{"formula": "TiBr2Cl", "sg": "#63", "case": "double counting: following, kelvin: 600", "xc": "PBEsol+DMFT at 600 K, paramagnetic", "band gap of the paramagnetic state from DMFT [eV]": 0.0, "largest long-lived local moment of the paramagnet along a single axis from dynamical mean-field theory [μB]": 1.0, "largest DMFT instantaneous on-site magnetic moment (z component) [μB]": 1.42}
{"formula": "MgBe2V2O8", "sg": "#147", "xc": "r2SCAN", "ΔE_f [eV per atom]": -2.8}
{"formula": "shandite-type Co3InSnS2", "xc": "PBE", "volume [Å³ per atom]": 16}
{"formula": "wurtzite InN", "case": "at 20 gigapascals", "experimental value": "InN (P63mc) at ambient pressure: band gap = 0.7 eV (approximate)", "xc": "r2SCAN+D3(BJ)", "calculated minimum direct energy gap [eV]": 0.450}
{"formula": "ScAu2", "sg": "#139", "xc": "optB86b-vdW", "calculated bandgap [eV]": 0.0}
{"formula": "InGaS3", "sg": "#36", "experimental value": "InGaS3 (P61): band gap = 2.73 eV (imaging spectroscopic ellipsometry)", "xc": "HSE06", "calculated direct gap E_g^dir [eV]": 2.92}
{"formula": "Ba(NH2)2", "sg": "#12", "xc": "r2SCAN", "E_compound − E_competing phases [meV per atom]": -83}
{"formula": "PbSrSn2O6", "sg": "#123", "xc": "PBE", "electron band mass [m0]": 0.21}
{"formula": "antifluorite Mg2Ge", "case": "at 4.5 gigapascals", "experimental value": "Mg2Ge (CaF2 type, Fm-3m) at ambient pressure: a = 6.36 Å (X-ray powder diffraction); Mg2Ge (cubic, Fm-3m) at ambient pressure: density = 3.09 g/cm³", "xc": "PBEsol", "unit cell dimension a [angstrom]": 6.209, "density ρ [g/cm³]": 3.365, "average distance from each atom to its closest neighbor [angstrom]": 2.688, "minimum distance from Mg to its nearest neighbors [angstrom]": 2.688, "distance from Mg to its farthest first-shell neighbor [angstrom]": 2.688, "ΔV/V [%]": -7.074}
{"formula": "LiV3O6", "sg": "Pnnm", "case": "double counting: fixed, kelvin: 600", "xc": "PBEsol+DMFT at 600 K with a fixed double counting, paramagnetic", "band gap of the paramagnetic state from DMFT [eV]": 0.0, "mass renormalisation factor within DMFT": 2.4, "Sommerfeld constant per formula unit calculated within DMFT [mJ/(mol K²)]": 77.6, "largest long-lived local moment of the paramagnet along a single axis from dynamical mean-field theory [μB]": 0.9, "largest DMFT instantaneous on-site magnetic moment (z component) [μB]": 1.73}
{"formula": "ScAlN2(10-10) slab", "sg": "#166", "case": "3.5 Å slab", "xc": "HSE06", "calculated bandgap [eV]": 2.5}
{"formula": "Pt/Ru(0001) under −1.5% strain at 400 °C and 100 Pa", "xc": "PBE", "minimum site-exchange energy with the second layer [eV]": 0.48, "O + H activation energy E_a [eV]": 0.65, "forward activation energy of the OH + H step [eV]": 0.25, "log10(time to clean [s])": -5.43}
{"formula": "LaCu3Ga4O12", "sg": "#12", "case": "double counting: fixed, kelvin: 600", "xc": "PBEsol+DMFT at 600 K with a fixed double counting, paramagnetic", "mass renormalisation factor within DMFT": 2.2, "Sommerfeld constant per formula unit calculated within DMFT [mJ/(mol K²)]": 43.0, "largest long-lived local moment of the paramagnet along a single axis from dynamical mean-field theory [μB]": 0.6, "largest DMFT instantaneous on-site magnetic moment (z component) [μB]": 1.01}
{"formula": "CsKAgF6", "sg": "Cm", "xc": "r2SCAN", "ΔE_f [eV per atom]": -2.0}
{"formula": "LaPSeS3", "sg": "#14", "xc": "r2SCAN+rVV10", "volume [Å³ per atom]": 25}
{"formula": "Tl2CdPdCl6", "sg": "I4/mmm", "xc": "r2SCAN", "density ρ [g/cm³]": 5.13, "E_compound − E_competing phases [meV per atom]": 73, "E_coh [eV per atom]": 2.76}